Mg4HgS5 (space group R3m) by a hybrid's calculation of manganese's light (HSE06 ΔSCF on r2SCAN+U's structure, scaled to measurement) -> photon energy of Mn(II) emission 2.16 eV
CdSiN2 (space group Pna21) by a hybrid's calculation of manganese's light (HSE06 ΔSCF on r2SCAN+U's structure, scaled to measurement) -> photon energy of Mn(II) emission 2.181 eV
CaO$_3$Te (space group P2$_1$, no. 4) by a hybrid's calculation of manganese's light (HSE06 ΔSCF on r2SCAN+U's structure, scaled to measurement) -> photon energy of Mn(II) emission 1.674 eV
LaMgZnTaO6 (space group P42/n) by a hybrid's calculation of manganese's light (HSE06 ΔSCF on r2SCAN+U's structure, scaled to measurement) -> photon energy of Mn(II) emission 2.41 eV
B$_8$CdO$_{14}$Sr (space group Pm, no. 6), ion: Mn2+, site: Cd by a hybrid's calculation of manganese's light (HSE06 ΔSCF on r2SCAN+U's structure, scaled to measurement) -> photon energy of Mn(II) emission 2.42 eV